At the r2SCAN level, InLi5Se4 in Pmmn shows an energy above hull (E_hull) of 29 meV atom⁻¹, a cohesive energy of 3.29 eV per atom and a D_calc of 3.48 g/cm3.
At the PBE0 level, the vacancy–Al complex (V_O–Al_Ge) in tetragonal germanium oxide shows a charge-state transition level (-/+) referenced to the VBM of 3.34 eV.
According to r2SCAN+U and HSE06, Co3Mg2O8 in P-1 has an optical permittivity ε_opt of 6.34, an ionic permittivity of 5.68, a RI of 2.52, a double refraction of 0.824, a R (below E_g) of 0.186 and an α_el of 19.2 Å³ per formula unit.
At the r2SCAN level, a neutral Ga vacancy (V_Ga) (site 3 of 3) in Ga4Pt3IrSr2 in P-4m2 (30-site supercell, all Δμ = 0 relative to the elemental phases) shows a defect formation energy of 2.4 eV.
According to r2SCAN, Ga2MgLa8 in Immm has an avg. Bader charge (La) of 0.48 e, an avg. Bader charge (Mg) of -0.58 e and an avg. Bader charge (Ga) of -1.64 e.
According to r2SCAN+rVV10, C6H15NO2 in P-1 has a shortest H–N distance of 1.04 Å, a shortest C–H distance of 1.09 Å, a shortest C–O distance of 1.25 Å and a shortest C–N distance of 1.51 Å.
At the HSE06 on a learned potential's paths level, Ca_i migration in scheelite-type calcium tungsten oxide (ion charge: 2, path: the easiest) shows a migration energy barrier of 0.41 eV.
At the r2SCAN with HSE06 band edges level, the β-Ga2O3(010)–Ti2Pd interface (remark: this method failed its lab check) shows an n-type SBH of 0.15 eV and a p-type SBH of 4.03 eV.
At the r2SCAN level, Mo6AlSn in Pm-3 shows an interband contribution to ε_2 at 3 eV of 23 and an interband contribution to ε_2 at 5 eV of 11.
According to PBEsol+DMFT, MnMgSi in P4/nmm (+1.2% uniaxial deformation along [001]) has a maximum long-time d-shell magnetic moment in the paramagnetic phase of 1.779 Bohr magnetons and a largest instantaneous d-electron local moment of 2.498 Bohr magnetons.
According to r2SCAN+rVV10, P21/c MoO2(010) on C2/m Ga2O3(100) has a d_min (film–substrate) of 2.45 Å and a potential step due to the interface dipole of -0.24 eV.
At the r2SCAN level, Zn4Ni15Mn in P4/mmm shows a Fermi-level DOS projected onto Mn 3d orbitals (per eV per Mn atom) of 0.40, a Fermi-level DOS projected onto Ni 3d orbitals (per eV per Ni atom) of 0.65 and a Fermi-level DOS projected onto Zn 3d orbitals (per eV per Zn atom) of 0.024.
According to HSE06, MoSmO4 in C2/c (remark: 4f levels left out) has a calculated electronic band gap of 1.4 eV.
According to MACE-MPA-0 (machine-learned potential), antiperovskite AuCa3N has a lowest zone-center optical phonon frequency (negative if imaginary) of 36.03 cm⁻¹.
According to r2SCAN, α-dirubidium oxalate has a low-frequency dielectric constant of 6.
According to r2SCAN+rVV10 shifted to the HSE06 gap, TlSeS in C2 has a n_∞ of 3.13, an optical permittivity ε_opt of 9.82, a refractive index at a wavelength of 589 nm of 4.04, a zero-frequency electronic birefringence Δn(0) of 0.393, an optical birefringence at 589 nm of 0.742 and an energy at which direct absorption first reaches 1 per micrometre of 1.81 eV.
According to HSE06, Zr9LaO20 in P1 has a magnitude of the largest O magnetic moment within atomic spheres of 0.68 Bohr magnetons.
At the HSE06 level, GaCuSi2O6 in R3 (at 5 GPa) shows a calculated min. direct gap of 2.917 eV.
According to r2SCAN, C15 Co2Nb has a G of 87.8 GPa, a Young's modulus of elasticity of 231 GPa, a lateral contraction ratio ν of 0.32, a D_calc of 8.99 g/cm3, a bulk modulus B of 211 GPa and an A^U of 0.77. In experiments on it, the Young's modulus is 290 GPa (nanoindentation).
According to r2SCAN, AlRu2As in P4/mmm has a Fermi-level DOS projected onto Ru 4d orbitals (per eV per Ru atom) of 0.29, a Fermi-level DOS projected onto Al 3p orbitals (per eV per Al atom) of 0.056, a Fermi-level DOS projected onto As 4s orbitals (per eV per As atom) of 0.10 and a Fermi-level DOS projected onto As 4p orbitals (per eV per As atom) of 0.094.
According to r2SCAN, Hf5Ge4 in Pnma (T/K = 600) has a third-order force as a percentage of the second-order force for classical thermal displacements of 19, a 4ph percentage of the scattering rate of heat-carrying modes of 6 and a percent of lattice heat conduction due to interband phonon tunneling of 13.
At the r2SCAN+rVV10 level, MoSeTe/Mo0.5W0.5Te2 bilayer shows an interlayer binding energy of 17.20 meV/Å^2, a vertical distance between the layers of 3.919 Å and an interface dipole barrier of -0.03 eV.
At the r2SCAN+rVV10 with HSE06 band edges level, the ZnO(11-20) [P63mc]/ZrO2(100) [P42/nmc] interface, lattice match 2 shows a valence band step from ZrO2 to ZnO of 1.05 eV and a conduction band step from ZrO2 to ZnO of -2.12 eV.
According to LDA, MoCo2IrSi5 in Cm (remark: doubtful: it includes the strain energy of another functional's geometry) has a formation energy per atom of -0.5 eV per atom.